Simulation summary

PBE+D3 predicts that Na3As-type lithium phosphide (+1% biaxial strain in the (11-20) plane) has a cell volume per atom of 14.4 A^3/atom. As measured, unstrained Li3P (P63/mmc) has a volume of 14.63 Å³/atom (167 K, diffraction).

PBE+D4 predicts that Zn2SSe in P-4m2 has a cell volume per atom of 21.2 A^3/atom.

DFT (PBE) gives YOs2Si2 in I4/mmm a cell volume per atom of 16.9 A^3/atom.

DFT (PBE) predicts that EuAl₂Te₄ in I422, no. 97 has a cell volume per atom of 33.1 A^3/atom.

r2SCAN meta-GGA predicts that ScMnCo₃Si in P3m1, no. 156 has a cell volume per atom of 12.1 A^3/atom.

DFT (PBE) predicts that LaGeO₂N in C2/c, no. 15 (no spin) has a cell volume per atom of 15.2 A^3/atom.

r2SCAN meta-GGA gives KSnF3 in Pnma a cell volume per atom of 18.7 A^3/atom. As measured, KSnF3 (P-1) has a volume of 19.00 Å³/atom (293 K, diffraction).

DFT (PBE) gives hcp Ag in P63/mmc a cell volume per atom of 18.1 A^3/atom. In the lab, it shows a volume of 17.81 Å³/atom (diffraction).

HSE06 hybrid DFT predicts that TlAlF4 in I4/mcm has a cell volume per atom of 14.3 A^3/atom. When it is measured, the volume is 14.11 Å³/atom (diffraction).

DFT (PBEsol) gives smithsonite (ZnCO3) in R-3c a cell volume per atom of 9.3 A^3/atom. In the lab, ZnCO3 (R-3c) shows a volume of 9.39 Å³/atom (diffraction).

r2SCAN meta-GGA predicts that RbNaCrO₄ in P3̄, no. 147 has a cell volume per atom of 18.1 A^3/atom.

r2SCAN meta-GGA predicts that YCd₃ in Cmcm, no. 63 has a cell volume per atom of 23.3 A^3/atom. Experiment gives it a volume of 23.13 Å³/atom (diffraction).

DFT (PBEsol) predicts that VCoSi in F4̄3m, no. 216 has a cell volume per atom of 12.8 A^3/atom. Experiment gives VCoSi (Pnma) a volume of 12.23 Å³/atom (293 K, diffraction).

r2SCAN meta-GGA predicts that yttrium dialuminide (YAl₂) in P6₃/mmc, no. 194 has a cell volume per atom of 20.2 A^3/atom.

r2SCAN meta-GGA predicts that TlAuCl₆ in F4̄3m, no. 216 has a cell volume per atom of 29.9 A^3/atom.

r2SCAN+rVV10 gives cesium sulfide (Cs₂S) in P6₃/mmc, no. 194 a cell volume per atom of 36.9 A^3/atom. In experiments on Cs2S (Pnma), the volume is 39.93 Å³/atom (diffraction).

r2SCAN meta-GGA gives KNiPo₂ in R3̄m, no. 166 a cell volume per atom of 30.3 A^3/atom.

r2SCAN meta-GGA predicts that Tl₅BiO₄ in P1, no. 1 (no spin) has a cell volume per atom of 24.3 A^3/atom.

r2SCAN meta-GGA gives Ba₃As₂S₈ in C2, no. 5 a cell volume per atom of 27.4 A^3/atom.

DFT (PBEsol) gives hexagonal lithium peroxide (at 3 GPa) a cell volume per atom of 7.7 A^3/atom. As measured, LiO (P63/mmc) at ambient pressure has a volume of 8.37 Å³/atom (diffraction).

r2SCANh predicts that ordered SrSe₀.₅S₀.₅ in R3̄m, no. 166 has a cell volume per atom of 29.1 A^3/atom.

r2SCAN meta-GGA predicts that BaMnCuAs2 in Cccm has a cell volume per atom of 22.1 A^3/atom.

PET-MAD-S 1.6 (machine-learned potential) gives B3 aluminum phosphide (at 0.5 GPa) a cell volume per atom of 20.4 A^3/atom.

DFT-LDA predicts that Li₂ClF in P4/mmm, no. 123 has a cell volume per atom of 12.1 A^3/atom.

HSE06 hybrid DFT gives CsNbMoO₆ in Imma, no. 74 a cell volume per atom of 15.4 A^3/atom.

HSE06 hybrid DFT gives Ag₂Bi₂SeS₃ in Imm2, no. 44 a cell volume per atom of 23.9 A^3/atom.

PBE+D3(BJ) gives perovskite potassium zinc fluoride a cell volume per atom of 13.8 A^3/atom. Experimentally, it has a volume of 13.29 Å³/atom (diffraction).

HSE06+D3 predicts that GaSeBr in Pnma, no. 62 has a cell volume per atom of 26.6 A^3/atom.

RPBE+D3 predicts that purple plague (AuAl₂) has a cell volume per atom of 18.1 A^3/atom. As measured, it has a volume of 18.00 Å³/atom (diffraction).

optB86b-vdW predicts that RbReO4 in I-42m has a cell volume per atom of 21.0 A^3/atom.

r2SCAN meta-GGA gives TaReO₆ in P2₁, no. 4 a cell volume per atom of 13.4 A^3/atom.

r2SCAN meta-GGA gives NaAuGe in Imm2, no. 44 a cell volume per atom of 20.1 A^3/atom. Experiment gives NaAuGe (Imm2) a volume of 20.09 Å³/atom (diffraction).